| compound | space group | system | theory | remark | result | measured |
|---|---|---|---|---|---|---|
| tetragonal iron(II) sulphate | I-4 | - | r2SCAN+U | - | formation enthalpy -1.56 eV per atom | FeSO4 (phase not stated): formation enthalpy = -920 kJ/mol, or -1.59 eV/atom (298 K) |
| tetragonal TiPd2Pt | I4/mmm | - | PBEsol with the coupling to phonons | - | electronic specific heat coefficient γ 3.12 mJ/(mol K²) | - |
| rhombohedral LiErS2 | R-3m | - | HSE06 hybrid DFT | 4f levels left out | calculated E_gap 2.74 eV | - |
| tetragonal Cr2ReO6 | P42/mnm | - | r2SCAN+U | - | mass density 6.94 g cm⁻³ | - |
| PbCu2O3 | Cmme | - | a test of r2SCAN's magnetic order (no splitting calculated) | - | HSE06-calculated average altermagnetic (AM) splitting of opposite-spin bands 0.000 eV | - |
| monoclinic Pb3I5Cl | P2/m | - | DFT (PBE) | - | mass density 3.96 g cm⁻³; decomposition energy ΔEd (compound minus competing phases) 11 meV per atom; cohesive energy Ec 2.62 eV per atom | - |
| tetragonal LiAgBr2 | I41/amd | - | DD-RSH-CAM with spin-orbit coupling | - | calculated E_gap 4.02 eV | - |
| wurtzite aluminium arsenide | P63mc | - | DFT (PBEsol) | - | average volume per atom 22.9 Å³/atom | AlAs (F-43m): volume = 22.67 Å³/atom (diffraction) |
| tetragonal MgAlBO4 | I-4 | - | the learned potential PET-MAD, at its own relaxed structure and not DFT's | - | volume after relaxation with a machine learning potential 10.16 Å³/atom; formation energy ΔEf with structures relaxed and evaluated by a machine-learned interatomic potential -2.965 eV per atom; MLIP energy above competing phases (MLIP-relaxed structures) 72 meV per atom | MgAlBO4 (Pnma): volume = 8.66 Å³/atom (diffraction) |
| rhombohedral MnReCl6 | R3 | - | r2SCAN+U | - | calculated Eg (direct) 2.40 eV | - |
| B1 calcium monosulfide | - | - | DFT (PBEsol) | - | mh* (harmonic average over directions) 0.473 m_0; arithmetic mean of the Voigt and Reuss shear moduli 41.91 GPa; VRH-averaged elastic modulus E 102.5 GPa; C11 138.9 GPa; C12 23.00 GPa | - |
| orthorhombic Cs2PdI4 | Immm | - | r2SCAN+rVV10 | - | mass density 3.92 g cm⁻³; decomposition energy ΔEd (compound minus competing phases) 128 meV per atom; cohesive energy Ec 2.71 eV per atom | - |
| monoclinic LaSbO3 | P21/c | - | r2SCAN meta-GGA | - | average volume per atom 17.1 Å³/atom | - |
| tetragonal ordered Ta0.5Nb0.5Ru | P4/mmm | - | DFT (PBEsol) | - | formation enthalpy -0.26 eV per atom | - |
| tetragonal MgCrHf2N4 | I-4m2 | - | PBEsol, fully quasi-harmonic | - | mean linear thermal expansion coefficient at 300 K (full QHA, PBEsol) 8.0 ppm/°C | - |
| hexagonal ScNi2Zn2Ge | P6/mmm | - | DFT (PBE) | - | mass density 6.84 g cm⁻³; decomposition energy ΔEd (compound minus competing phases) 76 meV per atom; cohesive energy Ec 3.70 eV per atom; N(EF) 0.49 per eV per atom | - |
| periclase (magnesium monoxide) | - | sheared by +2.25% between the [001] and [110] axes | PBE+D4 | - | strain energy Es 2.183 meV per atom; tangential stress 3.312 GPa | - |
| platinum(IV) selenide | - | ultrathin sheet | DFT (PBEsol) | - | a-axis lattice constant 3.701 angstrom; thickness excluding van der Waals radii 2.593 angstrom | - |
| Mg3Rh | C2/m | - | r2SCAN meta-GGA | - | net magnetic moment μ 0.00 μB per atom | - |
| monoclinic SbPO2F4 | C2 | - | r2SCAN+D4 | - | decomposition energy ΔEd (compound minus competing phases) -14 meV per atom | - |
| KZnSb | P-6m2 | +4.5% biaxial strain in the (0001) plane | TASK | - | calculated minimum vertical band gap 1.006 eV | - |
| trigonal CuPSe3 | P-31m | - | r2SCAN meta-GGA | - | mass density 4.79 g cm⁻³; cohesive energy Ec 3.10 eV per atom; N(EF) 0.44 per eV per atom | - |
| tetragonal LiCa2Si2 | P4/mbm | - | linear response in r2SCAN | - | electron-phonon coupling constant λ 0.21 | - |
| BaCO3 | R3m | +3% uniaxial strain along [0001] | DFT (PBE) | - | calculated E_gap 4.37 eV | - |